DFT results

At the r2SCAN+rVV10 level, cubic K2AuRhCl6 (Fm-3m) shows an E_form of -1.29 eV/atom.
At the HSE level, Ba2TiO4 (I4/mmm) shows an E_form of -3.09 eV/atom. As measured, Ba2TiO4 (P21/c) has a formation enthalpy of -2243 kJ/mol.
At the r2SCAN+rVV10 level, monoclinic Sn2SiS4 (C2/c) shows a net magnetization of 0.00 μB/atom.
At the r²SCAN level, tetragonal MgHgS2 (P-4m2) ((001)-plane biaxial strain: -2%) shows a conduction-band effective mass of 0.18 mₑ.
According to r²SCAN, orthorhombic CuCdO2 (Pmma) has a largest site-resolved magnetic moment of 0.50 μB, a magnetization of 0.00 T and a ferromagnetic stabilization energy relative to the lowest competing magnetic order of -94 meV per magnetic atom.
At the GGA-PBE level, La5Cu3O11 (P4/mmm) shows a D_calc of 6.68 g/cc, an energy of cohesion of 5.89 eV/atom and a DOS at the Fermi level of 0.18 per eV per atom.
According to revTPSS, trigonal InAl2P2As (P3m1) (remark: doubtful: it includes the strain energy of another functional's geometry) has an E_form of -0.38 eV/atom.
At the VASP (PBEsol with hybrid band edges) level, 10^19.8 cm⁻³ B-doped Si after growth at 1000 °C in 10^−2 bar of hydrogen followed by an anneal at 375 °C shows a log10 of the free hole concentration p in cm⁻³ of 19.80, an acceptor ionization energy of 0.0274 eV and a μ − μ_sat of 0.108 eV.
At the phonons alone in PBEsol, at 300 K level, tetragonal SrCu2Ge2 (I4/mmm) shows an electron λ_mfp(300 K) of 12.0 nm.
At the PET-OMAD-S+D3(BJ) (machine-learned potential) level, tetragonal GaAlSb2 (P-4m2) shows a minimum optical phonon frequency ω_min at the Γ point (imaginary modes negative) of 55.75 cm⁻¹, a mean κ_lat (T = 300 K) of 30.67 W/(m·K), a lattice thermal conductivity perpendicular to the c axis at 300 K of 31.08 W/(m·K), a κL along the c axis at 300 K of 29.86 W/(m·K) and an orientation-averaged phonon thermal conductivity at 300 K for isotopically pure material of 31.36 W/(m·K).
According to HSE06, with the vacuum from r2SCAN+rVV10, a (113)-oriented surface of tetragonal CdCl2 (P4/nmm) has a surface ionization energy I from DFT-HSE06 of 8.98 eV and an EA (HSE06, most stable surface) of 5.82 eV.
At the r²SCAN level, VIr3 (Pm-3m) shows a D_calc of 18.85 g/cc, a formation energy ΔEcp relative to the most competing phases of 19 meV atom⁻¹, an energy of cohesion of 7.05 eV/atom and a DOS at the Fermi level of 0.44 per eV per atom.
At the r²SCAN level, triclinic Na2HfF6 (P-1) shows a calculated smallest direct band-gap energy Eg,dir of 7.85 eV.
At the r²SCAN level, cubic Ba2GdBiO6 (Fm-3m) shows a D_calc of 7.52 g/cc, a formation energy ΔEcp relative to the most competing phases of 11 meV atom⁻¹ and an energy of cohesion of 5.36 eV/atom.
According to GGA-PBEsol, cubic ScPt (Pm-3m) (fixed ScCu cell) has a near-Fermi-level density of states (DOS, window half-width ≈ 0.2 eV) of 0.621 states/eV per atom, a Drude ħω_p (rms average over x, y and z) of 7.572 eV and a direction-averaged ρλ of 6.798 10⁻¹⁶ Ω m².
According to r2SCAN+rVV10, orthorhombic Ca2PdF6 (Cmce) has a D_calc of 4.18 g/cc, a formation energy ΔEcp relative to the most competing phases of 13 meV atom⁻¹ and an energy of cohesion of 4.90 eV/atom.
According to a sum over the Fermi surface (r2SCAN on LDA's structure, without spin-orbit coupling), orthorhombic YNiAl4 (Cmcm) has a product of bulk resistivity and mean free path along the least favourable axis of 32.0 10⁻¹⁶ Ω m² and a charge-current spin polarization Pj (majority spin positive) of 0.0 %.
At the PBEsol+DMFT at 600 K with a fixed double counting level, hexagonal LuMn6GaGe5 (P-6m2) (double counting: fixed, kelvin: 600) shows a magnetic-ion character at the poorer band edge in DMFT, set to 0 if gapless or if a wide band determines the gap of 0.0 %.
According to LAK, GaBPSb (P3m1) has a harmonic mean of the directional hole effective masses of 0.235 mₑ.
At the r2SCAN+rVV10 level, Mg9Cr2Sb2Se7 (I4/mmm) shows a D_calc of 4.49 g/cc, a formation energy ΔEcp relative to the most competing phases of 58 meV atom⁻¹, an energy of cohesion of 3.48 eV/atom and a DOS at the Fermi level of 0.03 per eV per atom.
According to r2SCAN+D4, cubic IrTeBr (F-43m) has an E_form of -0.30 eV/atom.
At the HSE level, wurtzite ZnS (P63mc) shows a calculated smallest direct band-gap energy Eg,dir of 3.50 eV. In experiments on ZnS (P63mc), the band gap is 3.87 eV.
According to GGA-PBEsol, orthorhombic Li5OBr3 (Immm) has a cell volume per atom of 16.1 Å3/atom.
At the r2SCAN, of the electrons alone, at long wavelengths level, orthorhombic Te2SO7 (Pmn2_1) shows a refractive index anisotropy (Δn) of 0.028 and a refractive index of 1.950.